Simulation summary

## K2P2S7Sc [P-1]
r2SCAN+rVV10 results
atomic volume: 24.6 Å³/atom

## Zn3SSeTe [Imm2], -1.5% uniaxial strain along [010]
Stillinger-Weber (force field) results
atomic volume: 23.7 Å³/atom

## AuInO2 [R-3m]
r2SCAN results
atomic volume: 14.7 Å³/atom

## Mn5Ni [Amm2], uniaxial strain ε = +1% along [010]
SevenNet-0 (machine-learned potential) results
atomic volume: 11.0 Å³/atom

## In2Ga3P5 [R3m]
GFN1-xTB (tight binding) results
atomic volume: 23.7 Å³/atom

## Be5Cd2Te7 [R3m]
PBEsol results
atomic volume: 25.2 Å³/atom

## Cd3Se2S [Immm]
r2SCAN+rVV10 results
atomic volume: 21.7 Å³/atom

## S4Sn2Sr [Pnma]
r2SCAN+rVV10 results
atomic volume: 29.2 Å³/atom

## As2Na2Se5 [C2/m]
r2SCAN+rVV10 results
atomic volume: 26.1 Å³/atom

## C3Ca3S [Cm]
r2SCAN results
atomic volume: 17.5 Å³/atom

## Al3AsSb2 [P3m1], 2 GPa
HSE06 results
atomic volume: 26.3 Å³/atom

## C6H2Cl2O4 [P2_1/c], 1.5 GPa
r2SCAN+D3(BJ) results
atomic volume: 11.3 Å³/atom
experiment: C6H2Cl2O4 (P21/c) at ambient pressure: volume = 12.31 Å³/atom (100 K, diffraction)